Calculated properties

Formula	Symmetry	Case	observed	Method	Remark	Result
Li-Cu-Zn compound LiCuZn2	P4/mmm	-	-	r2SCAN	-	volume 13.1 Å³/atom
Ta3Ni2SiC	Fd-3m	-	-	r2SCAN	-	volume 12.8 Å³/atom
InGaN2	I-42d	-	In0.5Ga0.5N (alloy, wurtzite, P63mc): band gap = 1.75 eV (film, 295 K, optical absorption)	r2SCAN	-	computed band gap 0.77 eV
InCl3	P63/mmc	-	-	HSE06+D3	-	volume 29.2 Å³/atom
chromium aluminum silicide CrAlSi	P4/nmm	-	-	r2SCAN	-	bulk modulus 165 GPa
yttrium cobalt rhodium boride Y2CoRhB4	Pmn21	-	-	r2SCAN	-	density 6.63 g/cm³; cohesive energy 6.02 eV/atom; states at Fermi level 0.14 per eV per atom
Ba-Pt-Ga compound Ba3Pt5Ga6	P-62m	-	-	r2SCAN	-	density 8.79 g/cm³; energy above competing phases 208 meV/atom; cohesive energy 4.36 eV/atom; states at Fermi level 0.67 per eV per atom
K2GeCl4F2	C2/m	-	-	r2SCAN	-	density 2.63 g/cm³; energy above competing phases 25 meV/atom; cohesive energy 3.44 eV/atom
silver lead uranium chloride AgPbUCl6	P-3	-	-	r2SCAN+rVV10	-	volume 23.8 Å³/atom
disodium diselenide	P63/mmc	-	density = 3.35 g/cm³ (Li2O2 type)	r2SCAN+rVV10	-	density 3.43 g/cm³; energy above competing phases -12 meV/atom; cohesive energy 2.90 eV/atom
L12 Pt3Sn	Pm-3m	under 6 GPa	-	PET-OMAD-S (machine-learned potential)	-	shear modulus (Hill average) 70.32 GPa; Young's modulus (Hill average) 191.4 GPa; elastic constant C11 303.9 GPa; elastic constant C12 192.9 GPa; elastic constant C44 82.35 GPa; Poisson's ratio (Hill average) 0.361
RuSi4P4	C2	-	-	HSE06	-	computed least direct gap 1.94 eV
IrSeBr	Pmmn	-	-	r2SCAN+rVV10	-	volume 23.2 Å³/atom
3R-copper(I) aluminate	-	under 2 GPa	-	PBEsol	-	computed band gap 1.98 eV
Gd-Cr compound GdCr2	C2	-	-	r2SCAN+rVV10	-	largest atomic moment 7.18 μB; magnetisation 0.00 T; size of the spin polarisation at Fermi level 0.0 %; lead of parallel spins over the best other order -400 meV per magnetic atom
Rb2Cu2ZrS4	C2/m	-	-	HSE06	-	computed least direct gap 0.91 eV; density 4.31 g/cm³; energy above competing phases 20 meV/atom
silver mercury gallium selenide AgHgGaSe3	C2	-	-	r2SCAN+rVV10	-	energy of formation -0.40 eV/atom
InGa2AsTe3	Cm	temperature: 300, bands: hse06, carriers: holes, doping: 19	-	phonons at Γ and the response to a field (r2SCAN+rVV10)	-	static permittivity, as AMSET was given it 13.6; polar phonon's effective energy 21 meV
lithium vanadium iron silicide LiVFeSi	F-43m	-	-	r2SCAN	-	net moment 0.00 μB/atom
indium gallium nitride In2GaN3	I4/mmm	-	-	PBEsol	-	computed band gap 0.18 eV
B27-titanium monoboride	-	(001) slab, 6.8 Å thick film	-	LDA	doubtful: it includes the strain energy of another functional's geometry	surface energy 3.66 J/m2
magnesium bromate	P21	-	-	r2SCAN	-	density 3.56 g/cm³; energy above competing phases 132 meV/atom; cohesive energy 2.92 eV/atom
tetragonal LiYO2	-	-	LiYO2 (phase not stated): density = 4.12 g/cm³	r2SCAN	-	density 4.16 g/cm³
AlB2-type tantalum diboride	P6/mmm	under 9 GPa	-	PBE	-	lowest optical phonon at the zone centre (negative if imaginary) 417.6 cm⁻¹
CsYCdSe3	Cmcm	-	-	r2SCAN+rVV10, averaged at 300 K	-	mean hole mass 0.82 mₑ
Pb-Bi compound PbBi5	P-62m	under 1.5 GPa	-	PBE+D3	doubtful	density of states within about 0.2 eV of the Fermi level 0.542 states/eV per atom
yttrium aluminum carbide YAl3C	Cmcm	-	-	r2SCAN	-	density 3.51 g/cm³; cohesive energy 4.69 eV/atom; states at Fermi level 0.368 per eV per atom
germanium oxide	I41/amd	-	GeO2 (rutile, P42/mnm): band gap = 4.68 eV (10 K, optical absorption)	HSE06@PBE	-	computed band gap 4.15 eV
sodium copper selenide NaCuSe	P4/nmm	-	-	r2SCAN	-	density 4.90 g/cm³; energy above competing phases 41 meV/atom; cohesive energy 3.22 eV/atom
Hf-Au compound HfAu	P4/nmm	-	-	PBEsol	-	phonon-limited resistivity at 300 K along the best direction 13.24 μΩ cm; ratio of the highest to the lowest resistivity by direction 1.68; phonon-limited resistivity at 77 K by Ziman's formula 2.95 μΩ cm; rise of the phonon-limited resistivity with temperature at 300 K 0.35 % per K; Drude lifetime of the electrons at 300 K 15.8 fs; plasma energy in PBEsol 4.49 eV
antimony(III) oxide fluoride	Cmcm	-	-	PBE	-	density 4.42 g/cm³; energy above competing phases 33 meV/atom; cohesive energy 4.07 eV/atom
MgZr3Sb5	P63/mcm	-	-	r2SCAN	-	density 7.18 g/cm³; energy above competing phases 234 meV/atom; cohesive energy 3.95 eV/atom; states at Fermi level 0.61 per eV per atom